First-principles data

DFT-r2SCAN run on OsTiLaO₆ (P312) finished: largest on-site spin moment (sphere-integrated) = 1.38 Bohr magnetons
DFT-r2SCAN run on RuTe2 (Pa-3) finished: calculated VBM–CBM gap = 0.30 eV; vs lab value: band gap = 0.39 eV (single crystal, optical absorption)
DFT-r2SCAN run on Cs₃SrAs₂O₈ (C2/m) finished: effective density of states for holes at T = 300 K = 3.6e+20 cm^-3, E(VB) − E(VB−1) in the spin channel of the valence-band maximum = 0.00 eV, absolute energy difference between the majority- and minority-spin VBMs = 0.12 eV
MACE-MPA-0 (machine-learned potential) run on LaEr2In (P4/mmm) finished: lowest zone-centre optic mode frequency (negative when imaginary) = 66.54 cm-1
r2SCAN shifted to the HSE06 gap run on R-Nb₂O₅ finished: lowest photon energy with direct absorption coefficient α_dir ≥ 1 μm⁻¹ = 4.62 eV, calculated absorption threshold measured from the band-gap energy = 0.89 eV, lowest photon energy with direct absorption coefficient α_dir ≥ 10 μm⁻¹ = 5.08 eV, 589 nm absorption coefficient due to k-conserving transitions = 0.00 per μm, photovoltaic efficiency limit of a 0.5 μm film from direct optical transitions = 0.0 %
DFT-r2SCAN run on SnPtMg (Pnma) finished: volume = 19.6 Å³ per atom
DFT-r2SCAN run on RhAgF₆ (P1̄) finished: elastic stiffness C44 = 15.0 GPa, elastic stiffness C55 = 29.7 GPa, elastic stiffness C66 = 15.1 GPa, elastic stiffness C14 = -8.5 GPa, elastic stiffness C15 = 8.8 GPa, elastic stiffness C16 = -0.3 GPa
r2SCAN+U run on tetragonal MoSrO₄ finished: enthalpy of formation = -2.68 eV/atom; vs lab value: formation enthalpy = -370 kcal/mol (298 K)
r2SCAN+rVV10 run on ZnAuGaS3 (Cm) finished: theoretical density = 5.83 g/cc, formation energy ΔE_cp relative to the most competing phases = 103 meV atom⁻¹, energy of cohesion = 3.55 eV/atom
DFT-r2SCAN run on Co4Al3Ge (P4/mmm), -1% biaxial strain in the (001) plane finished: density of electronic states g(E) within roughly 0.2 eV on either side of the Fermi level = 0.314 states/eV per atom, spin polarization near the Fermi level = 53.82 %, highest spin magnetic moment among all atomic sites = 0.783 Bohr magnetons, strain energy = 2.148 meV atom⁻¹, ⟨σ_∥⟩ (tension positive) = -3.076 GPa
r2SCAN+rVV10 run on 1T-NiTe2 (P-3m1) finished: sliding energy barrier = 7.45 meV/Å^2, interlayer sliding barrier (at the harder gap if there are two) = 7.45 meV/Å^2
PET-OMat-S (machine-learned potential) run on Al₂LuSi₂ (P3̄m1), +1.6% biaxial strain in (0001), no Poisson relaxation finished: lowest zone-centre optic mode frequency (negative when imaginary) = 137.2 cm-1
DFT-r2SCAN run on Ag5Zn2Ga2 (P-1) finished: Bader partial charge averaged over Ag sites = -0.16 e, Bader partial charge averaged over Zn sites = 0.25 e, Bader partial charge averaged over Ga sites = 0.14 e
r2SCAN with HSE06 band edges run on orthorhombic-I HfO₂ (Pbca), O interstitial finished: transition level ε(+2/+1) measured from the VBM = 0.70 eV, transition level ε(+2/+1) measured down from the CBM = 5.27 eV, transition level ε(+1/0) measured from the VBM = 0.95 eV, transition level ε(+1/0) measured down from the CBM = 5.02 eV, transition level ε(0/-2) measured from the VBM = 2.41 eV, transition level ε(0/-2) measured down from the CBM = 3.56 eV
DFT-r2SCAN run on Al₆P₂AsSb₃ (P3m1) finished: volume = 25.2 Å³ per atom
DFT-r2SCAN run on Ga₂ZnSc₃ (P4/mmm), neutral missing Ga atom, 24 atoms per supercell, pure elements as reference finished: formation energy = 1.57 eV